Q: What does r2SCAN give for CaPd3Ga5 [Cmcm]?
A: The optical dielectric constant (real part, 633 nm) is -8.8 and the absorptive part ε$_2$ of the complex permittivity for 633 nm light is 16.

Task: estimate the HSE06 result for YCu$_3$S$_3$ [P$\bar{3}$1m].
Answer: calculated bandgap energy 2.25 eV
Experimentally, YCu3S3 (trigonal, P-3) has a band gap of 1.78 eV (conductivity).

Task: estimate the r2SCAN result for Y$_4$MgPt [F$\bar{4}$3m].
Answer: net spin moment with SOC 0.60 μB per formula unit

Task: estimate the BEEF-vdW result for TiO [P$\bar{6}$m2].
Answer: mean atomic volume 9.9 Å^3/atom
In the lab, TiO (Fm-3m) shows a volume of 9.89 Å³/atom (diffraction).